Calculated properties

trigonal VNbC (P3m1)
functional: PET-OMAD-S (machine-learned potential)
Hill shear modulus: 68.57 GPa
Young's modulus (Voigt–Reuss–Hill average): 185.0 GPa
C11: 381.8 GPa
C12: 115.9 GPa
C13: 121.1 GPa
C33: 354.4 GPa

rhombohedral Ra3Cd2O3S2 (R3m)
functional: r²SCAN+rVV10
magnetization M: 0.00 μB per atom

tetragonal ordered Hg0.2Zn0.8Te (I-4), temperature: 300, bands: hse06, carriers: electrons, doping: 19
functional: AMSET (r²SCAN's bands fitted to HSE06's, with spin-orbit coupling)
electron mobility at 300 K (AMSET): 594 cm² V⁻¹ s⁻¹
AMSET-calculated n-type mobility at 300 K along the axis with the second-highest mobility: 590 cm² V⁻¹ s⁻¹
polar optical phonon (POP) fraction of intrinsic electron scattering at 300 K: 97 %
1/τ_POP (electrons, pure crystal, 300 K): 26.3 per ps
μe (n = 10¹⁹ cm⁻³, 300 K, AMSET): 629 cm² V⁻¹ s⁻¹
electrical conductivity σ calculated with AMSET for 10¹⁹ cm⁻³ electron doping at 300 K: 1007 S/cm

tetragonal cadmium aluminum oxide (I-4)
functional: r2SCAN
high-frequency dielectric constant: 2.98
frequency of the lowest-lying optic mode at the zone centre: 124 1/cm
maximum phonon frequency ω_max at Γ (with NAC): 915 1/cm

HfTi2N3Cl3 (Pmmn)
functional: r2SCAN
calculated E_gap: 1.21 eV

hexagonal La3AgSiS7 (P6_3)
functional: r2SCAN
volume: 23.1 Å3/atom
experimental value: volume 22.67 Å³/atom (293 K, diffraction)

delta-molybdenum mononitride (P6_3mc)
functional: r2SCAN
ΔHf: -0.51 eV/atom
experimental value: MoN (phase not stated): formation enthalpy -17 kcal/mol

zinc-blende aluminum monophosphide
functional: PBE+D3(BJ)
calculated minimum vertical band gap: 3.516 eV
experimental value: smallest direct gap 3.6 eV (298 K)

romarchite (tin(II) oxide), atomically thin sheet, 2 layers
functional: LDA
energy of cleavage: 0.56 J m⁻²

tetragonal ordered Sc0.5In0.5N (P4/mmm), -3% biaxial strain in the (001) plane
functional: PET-OMat-S (machine-learned potential)
volume: 11.9 Å3/atom

orthorhombic RbMnTi2O6 (Immm)
functional: r2SCAN
volume: 14.0 Å3/atom

orthorhombic In2Ga2AsSb3 (Pmm2)
functional: r2SCAN
density ρ: 5.539 g/cc
average nearest-neighbor distance: 2.656 Å
a: 4.394 Å
cell length b: 4.410 Å
length of lattice vector c: 12.52 Å
⟨dNN⟩ (Ga site, 4-fold coordination): 2.639 Å

Cu2O (Pn-3m), +0.5% uniaxial strain along [001]
functional: rigid-ion Morse (force field)
elastic strain energy: -0.012 meV atom⁻¹
uniaxial normal stress (compression negative): -0.062 GPa

sphalerite zinc monoselenide, +2% biaxial strain in the (111) plane
functional: PBEsol
remark: without LO-TO splitting
highest optical phonon frequency at Γ: 205 1/cm
experimental value: unstrained ZnSe (zinc blende, F-43m): highest zone-centre phonon 205 cm⁻¹ (powder, 300 K, Raman scattering)

cubic Ni2ZrSn (Fm-3m)
functional: r2SCAN
magnetization M: 0.00 μB per atom

CsCl-type ScAg
functional: LDA
compression modulus: 103 GPa

tetragonal TlPaO4 (I4_1/a)
functional: r2SCAN
volume: 13.5 Å3/atom

cubic tricesium bismuthide (Fm-3m)
functional: HSE06
calculated E_gap: 0.96 eV
experimental value: band gap 0.55 eV (β)

Rb4Co3F12 (C2/m)
functional: r²SCAN+U
remark: the magnetic order is undecided
site magnetic moment (max.): 3.07 Bohr magnetons
saturation magnetisation μ_0M_s: 0.21 T
energy of the lowest non-ferromagnetic order relative to the ferromagnetic state: -50 meV per magnetic atom

Si2N2O (Imm2)
functional: PBEsol
static dielectric constant ε0: 6.3
experimental value: Si2N2O (Cmc21): static permittivity 6.1 (ceramic, sintered with lithium oxide additive)

Na2Si3O7 (C2/c), compare: mixture
functional: LDA
volume V calculated within the local density approximation (LDA): 9.81 Å3/atom
energy of formation ΔEf (DFT-LDA): -2.870 eV/atom

MgCoO2 (I-42d)
functional: r²SCAN+U
site magnetic moment (max.): 2.46 Bohr magnetons
saturation magnetisation μ_0M_s: 0.00 T
energy of the lowest non-ferromagnetic order relative to the ferromagnetic state: -45.1 meV per magnetic atom

monoclinic ordered Ga0.75Al0.25S (P2_1/m)
functional: HSE06
calculated E_gap: 2.44 eV

tetragonal SrGa4 (I4/mmm)
functional: isotropic Eliashberg theory in PBEsol
superconducting transition temperature from isotropic Eliashberg theory: 0.0 K

monoclinic BiSbS3 (P2_1/m)
functional: PBEsol
high-frequency dielectric constant: 13.64
frequency of the lowest-lying optic mode at the zone centre: 40 1/cm
maximum phonon frequency ω_max at Γ (with NAC): 318 1/cm
mean polar phonon frequency: 74 1/cm

CsCl-type lithium chloride
functional: r²SCAN+rVV10
volume: 17.2 Å3/atom
experimental value: LiCl (Fm-3m): volume 17.00 Å³/atom (diffraction)

hexagonal ordered GeTe0.5Se0.5 (P6_3mc)
functional: r²SCAN with independent particles and G0W0's gap
high-frequency dielectric constant ε∞ in the independent-particle approximation: 18.60
variation of the optical absorption onset with polarisation: 0.01 eV
theoretical maximum solar cell efficiency for a film 500 nm thick: 6.5 %

orthorhombic perovskite cadmium metatitanate (Pnma)
functional: r2SCAN
calculated Kane energy parameter of the lowest vertical band-to-band transition: 0.00 eV

rhombohedral germanium(II) telluride, -2% biaxial strain in the (0001) plane
functional: revPBE
electron effective mass m*: 0.36 m₀

orthorhombic CaPbCr2O6 (Imm2)
functional: r2SCAN
density ρ: 6.80 g/cc
cohesive energy Ec: 5.10 eV/atom
D(EF): 0.24 per eV per atom

orthorhombic SrSc2S4 (Pnma), temperature: 300, mass of: Sr, mass: 40.0
functional: Boltzmann equation in r²SCAN, with Sr's mass set to 40
share of κ_lat due to interband phonon tunnelling at 300 K (r2SCAN, Boltzmann equation, mass substitution on one element): 8 %
4-phonon to total scattering rate ratio τ_4ph⁻¹/τ_tot⁻¹ for heat-carrying modes with one element's mass rescaled (phonon BTE, r2SCAN, 300 K): 7 %
κ-weighted median phonon MFP at 300 K with mass substitution on one element (Boltzmann transport, r2SCAN meta-GGA): 17.7 nm

orthorhombic beryllium diboride (Cmcm)
functional: r2SCAN
density ρ: 2.21 g/cc
cohesive energy Ec: 5.50 eV/atom
D(EF): 0.077 per eV per atom
experimental value: BeB2 (phase not stated): density 2.42 g/cm³ (pycnometry)